First-principles data

Crystal; Space group; Case; Theory; Result; measured
monoclinic Na2Mg3F8; C2/m; -; HSE06; calculated direct band gap 9.18 eV; -
orthorhombic Ca3MnO4; Pmmm; -; r2SCAN+U; calculated direct band gap 3.46 eV; -
triclinic C26H26S2; P-1; -; HSE06; "calculated direct band gap 3.12 eV; calculated electronic band gap Eg with SOC included 3.12 eV"; -
rhombohedral Sr3U4N9; R3; -; HSE06; calculated direct band gap 1.22 eV; -
monoclinic K4Fe2O5; P21/c; -; r2SCAN+U; calculated direct band gap 3.29 eV; -
rhombohedral MnIn2Se2S2; R3m; -; HSE06; calculated direct band gap 0.59 eV; -
monoclinic MnFeF5; P21/c; -; HSE06; "calculated direct band gap 3.25 eV; theoretical density 3.67 g/cm3; decomposition energy (negative if stable) 21 meV/atom"; -
rhombohedral Li3TeS3Br; R3m; -; HSE06; "calculated direct band gap 3.10 eV; calculated electronic band gap Eg with SOC included 3.06 eV; calculated spin-orbit-corrected direct band-gap energy 3.06 eV"; -
monoclinic RbScAs2O7; P21/c; -; HSE06; "calculated direct band gap 5.90 eV; calculated electronic band gap Eg with SOC included 5.84 eV"; -
monoclinic Tl3RuBr6; P21/c; -; r2SCAN+rVV10; "calculated direct band gap 0.44 eV; calculated electronic band gap Eg with SOC included 0.35 eV"; -
tetragonal ordered Cs0.8K0.2Br; I4/mmm; -; HSE06; "calculated direct band gap 5.46 eV; calculated electronic band gap Eg with SOC included 5.29 eV; calculated spin-orbit-corrected direct band-gap energy 5.29 eV"; -
monoclinic ordered Zr0.5Ti0.5O2; C2/m; -; r2SCAN; calculated direct band gap 3.79 eV; Zr0.5Ti0.5O2 (alloy, Pbcn): band gap = 3.65 eV (diffuse reflectance at room temperature)
monoclinic ordered CuGaTe1.5S0.5; C2; -; HSE06; "calculated direct band gap 1.45 eV; calculated electronic band gap Eg with SOC included 1.30 eV; theoretical density 5.61 g/cm3; decomposition energy (negative if stable) 29 meV/atom"; -
Ca2CuZn2P3; P63/mmc; -; HSE06; "calculated direct band gap 1.28 eV; calculated electronic band gap Eg with SOC included 0.86 eV"; -
Mn2O3; P-1; -; HSE06; calculated direct band gap 2.64 eV; band gap = 0.45 eV (ζ, perovskite, direct)
orthorhombic RaGe2O5; Cmce; -; HSE06; "calculated direct band gap 3.78 eV; calculated electronic band gap Eg with SOC included 3.78 eV; theoretical density 7.29 g/cm3; decomposition energy (negative if stable) 79 meV/atom"; -
cubic ordered Mg0.75Zn0.25Se; P-43m; -; HSE06; "calculated direct band gap 3.17 eV; theoretical density 3.69 g/cm3; decomposition energy (negative if stable) 14 meV/atom"; -
hexagonal potassium antimonide (K3Sb); P63/mmc; -; HSE06; "calculated direct band gap 0.98 eV; calculated electronic band gap Eg with SOC included 0.85 eV; calculated spin-orbit-corrected direct band-gap energy 0.85 eV"; band gap = 1.1 eV (α), band gap = 1.1 eV (hexagonal, Na3As type, n-type)
triclinic C15H14BrMnN2O3S; P-1; -; HSE06; "calculated direct band gap 3.66 eV; calculated electronic band gap Eg with SOC included 3.64 eV"; -
monoclinic Cs2NaInI4; P2/m; -; HSE06; "calculated direct band gap 3.53 eV; calculated electronic band gap Eg with SOC included 3.28 eV; calculated spin-orbit-corrected direct band-gap energy 3.44 eV"; -
trigonal TlCrGe2Br8; P-3; -; HSE06; "calculated direct band gap 2.58 eV; calculated electronic band gap Eg with SOC included 2.35 eV"; -
tetragonal Ce4ThO10; I4/m; -; HSE06; "calculated direct band gap 3.54 eV; calculated electronic band gap Eg with SOC included 3.41 eV; calculated spin-orbit-corrected direct band-gap energy 3.41 eV"; -
triclinic VSe2F5; P-1; -; HSE06; calculated direct band gap 1.00 eV; -
NaPu(CO3)2; Pmc21; -; HSE06; calculated direct band gap 3.56 eV; -
triclinic C32H30Ag2N4O8; P-1; -; HSE06; "calculated direct band gap 2.78 eV; calculated electronic band gap Eg with SOC included 2.73 eV"; -
trechmannite (AgAsS2); -; -; HSE06; calculated direct band gap 2.34 eV; AgAsS2 (phase not stated): smallest direct gap = 2.14 eV (293 K, photoconductivity spectral maximum)
BaPdO2; Cmcm; -; HSE06; "calculated direct band gap 3.75 eV; calculated electronic band gap Eg with SOC included 3.39 eV"; -
orthorhombic Pb3TcO6; Cmc21; -; HSE06; calculated direct band gap 1.55 eV; -
monoclinic CuRhS2; P21/m; -; r2SCAN; calculated direct band gap 1.11 eV; -
triclinic C10H18O3; P-1; -; HSE06; "calculated direct band gap 6.82 eV; calculated electronic band gap Eg with SOC included 6.76 eV"; -
Tl3Bi3NpS8; R-3m; -; HSE06; calculated direct band gap 1.21 eV; -
wurtzite-derived Zn2PN3; -; structure relaxed at the r²SCAN level; an optimally tuned hybrid with spin-orbit coupling; calculated direct band gap 5.47 eV; -